Computed values

Calculations on tetragonal Ca2Sr3Ge3 in I4cm, #108 with r²SCAN yield a net moment of 0.00 μB per atom.
With HSE06, we obtain for PbBiTe2Br in Pnma a theoretical least direct gap of 1.60 eV.
With PBE, we obtain for γ′-Co3Al an elastic constant C12 of 179.2 GPa, an elastic constant C44 of 93.56 GPa, a largest spin moment on one atom of 1.322 μB and a Poisson's ratio (Hill average) of 0.397.
Calculations on NiAs-type rhodium monotelluride (wavelength: 633, thickness: 10) with PBEsol yield a least plasma energy over polarisations of 5.49 eV.
Calculations on tetragonal Pd2CaGe2 in I4/mmm, #139 with r²SCAN yield a volume of 18.8 Å³ per atom.
With HSE06, we obtain for triclinic Li2ZnC2O6 in P-1, #2 a theoretical band gap of 6.23 eV.
Calculations on tetragonal Pd2RuNb in P4/mmm, #123 with r²SCAN yield a density of 11.24 g/cm³, a cohesive energy of 5.59 eV/atom and a states at Fermi level of 0.66 per eV per atom.
With r²SCAN, we obtain for cubic Ta2Cd2O6Se in Fd-3m, #227 a volume of 14.2 Å³ per atom.
With r²SCAN, we obtain for tetragonal SnHg2CuPd4 in P4/mmm, #123 a density of 12.73 g/cm³, an energy above competing phases of 14 meV/atom, a cohesive energy of 3.36 eV/atom and a states at Fermi level of 0.33 per eV per atom.
With AM05, we obtain for halite (common salt) a hole mass (harmonic mean over directions) of 1.292 m_e.
Calculations on orthorhombic Sn2NiEu in Cmcm, #63 with r²SCAN yield a density of 8.20 g/cm³, an energy above competing phases of 38 meV/atom, a cohesive energy of 3.86 eV/atom and a states at Fermi level of 0.48 per eV per atom.
With GW (G0W0@PBE), we obtain for trigonal AlGa2N3 in P3m1, #156 a theoretical band gap of 3.61 eV. As measured, AlGa2N3 (alloy, P63mc) has a band gap of 4.09 eV (film, photoluminescence peak).
Calculations on NaAsSe2 in Cc with rev-vdW-DF2 yield a volume of 26.0 Å³ per atom. In experiments on NaAsSe2 (Pc), the volume is 25.47 Å³/atom (100 K, diffraction).
With r2SCAN+rVV10, we obtain for monoclinic SrBaNCl in P21/m, #11 a volume of 24.9 Å³ per atom.
With r2SCAN+rVV10, we obtain for rhombohedral OICl in R-3, #148 a mean electron mass of 0.67 electron masses.
Calculations on rhombohedral InCdNi3S2 in R-3m, #166 with PBEsol yield a resistivity at 300 K of 18.2 μΩ cm.